Calculated properties

With r2SCAN, we obtain for Ti₂WSi₂ (P4/mbm) a K_0 of 192 GPa.
Calculations on BaNi₂(AsO₄)₂ (R3̄) with r2SCAN+U yield a calculated direct band gap of 3.78 eV.
Calculations on BaMg₂Ag₂Ga₂ (R3̄m) with r2SCAN yield a second-order elastic constant C11 of 98.9 GPa, a second-order elastic constant C12 of 42.7 GPa, a second-order elastic constant C13 of 23.4 GPa, a second-order elastic constant C33 of 73.3 GPa, a second-order elastic constant C44 of 18.4 GPa and a second-order elastic constant C14 of 14.3 GPa.
Calculations on a (112̄0)-oriented surface of vanadium monosulfide (P6̄m2) (slab thickness = 6.2 Å) with PBEsol yield a work function of 4.05 eV.
Calculations on BaAu₂InSe₄ (I222) with r2SCAN+rVV10 yield a ⟨ε_2^inter⟩ (800–2500 nm) of 5.9.
With HSE06, we obtain for PbPdCl4 (I-4m2) a calculated energy band gap of 2.45 eV.
Calculations on MgGe₂Te₃ (P3̄m1) with r2SCAN+rVV10 yield a total magnetic moment per atom of 0.00 μB/atom.
With DSH, we obtain for a neutral Cd-site vacancy (site 4 of 4) in Cd₆Se₅Te (Pmm2) (24-site supercell) a calculated largest E_g near the Fermi energy of 1.385 eV and a calculated HOMO-LUMO gap of 0.000 eV.
Calculations on P replacing O (3-fold site) in a sheet of palladium selenite (1/18 substitution) with HSE03 (remark: doubtful) yield an electron affinity (EA) of 4.00 eV.
With r2SCAN, we obtain for Cu₃Cd₂Si (P4₁32) a ρ of 8.45 g/cc, an energy relative to competing phases of 39 meV atom⁻¹, a cohesive energy per atom of 3.09 eV atom⁻¹ and an electronic density of states at the Fermi level N(E_F) of 0.26 per eV per atom.
Calculations on L10 NbIr(101) on an orthorhombic RuB₂(001) substrate with r2SCAN+rVV10 yield a separation work of 5.23 J/m2, a shortest nearest-neighbour distance across the interface of 2.66 Å and a contact potential difference of 0.725 eV.
With r2SCAN, we obtain for a (100)-oriented surface of rock salt scandium monosulfide (Fm3̄m) (terminated by ScS over ScS) a specific surface energy of 0.59 J/m2.
Calculations on Rb₃AsSe₄ (Pnma) with r2SCAN yield a G-modulus of 8 GPa and a Young's modulus (Y) of 20 GPa.
Calculations on HgInUBr₆ (P3̄1c) with r2SCAN+U shifted to the HSE06 gap yield a refractive index extrapolated to infinite wavelength of 2.17, a high-frequency dielectric constant of 4.72, an optical constant n at 589 nm of 1.77, a static electronic birefringence of 0.129, a refractive-index anisotropy at 589 nm of 0.374 and a lowest photon energy with direct absorption coefficient α_dir ≥ 1 μm⁻¹ of 1.38 eV.
With r2SCAN, we obtain for a (010)-oriented surface of calcium orthostannate (Pbam) a specific surface energy of 1.43 J/m2.
With r2SCAN, we obtain for a neutral Pd-site vacancy in BaHo₂PdO₅ (P4/mbm) (Pd-rich) a formation energy of the unrelaxed defect of 3.93 eV and a change in total magnetic moment excluding 4f moments of 2 Bohr magnetons.
With r2SCAN+rVV10, we obtain for a random solid solution of MoₓW₁₋ₓSe₂ (x = 0.857) (R3m) a formation energy per atom of -0.73 eV atom⁻¹.
With r2SCAN+rVV10 with HSE06 band edges, we obtain for Eu replacing Ge in ordered GeSe₀.₅S₀.₅ (P2₁/m) (Wyck. 2e, frac. coords 0.11 0.25 0.37, defect's lowest-energy growth limit) a formation energy E_f of the defect with charge 0 for a Fermi level at the top of the valence band of 0.51 eV.
With r2SCAN+rVV10 shifted to the HSE06 gap, we obtain for C₃₀H₂₈N₆NiO₄S₂ (P1̄) a refractive index extrapolated to infinite wavelength of 1.93, a high-frequency dielectric constant of 3.72, an optical constant n at 589 nm of 2.04, a static electronic birefringence of 0.526, a refractive-index anisotropy at 589 nm of 0.677 and a ν_d of 9.0.
With HSE06, we obtain for the (010) surface of NaIO2F2 (Cmcm) (ending in 2 O over IF2, from the bulk band edges) a surface electron affinity (EA) of 3.05 eV.
Calculations on ordered InAs₀.₂Sb₀.₈ (R3m) (same cell size and shape as Ga₅AsSb₄) with HSE06 yield a calculated smallest direct gap of 0.362 eV.
Calculations on BaHfV₂O₈ (P3̄m1) with r2SCAN yield an arithmetic mean of the Voigt and Reuss shear moduli of 32.05 GPa, an aggregate Young's modulus Y (VRH) of 84.29 GPa, an elastic stiffness coefficient c11 of 141.1 GPa, an elastic stiffness coefficient c12 of 71.50 GPa and an elastic stiffness coefficient c13 of 42.22 GPa.
With BEEF-vdW, we obtain for SrRuTeO₆ (P312) a minimum optical phonon frequency ω_min at the Γ point (imaginary modes negative) of 117.0 cm⁻¹.
With a Pourbaix diagram (r2SCAN, with tabulated energies of ions and oxides), we obtain for LiGdSi₂N₄ (I4̄) (pH: 7) an aqueous decomposition free energy ΔG_pbx at 1.23 V and pH 7 of 3.14 eV atom⁻¹, a fraction of atoms, not counting oxygen and hydrogen, that pass into solution or the gas phase at pH 7 and a potential of 1.23 V of 100 % and a volume ratio of oxygen-containing solid products to the parent phase at pH 7 and 1.23 V of 0.0.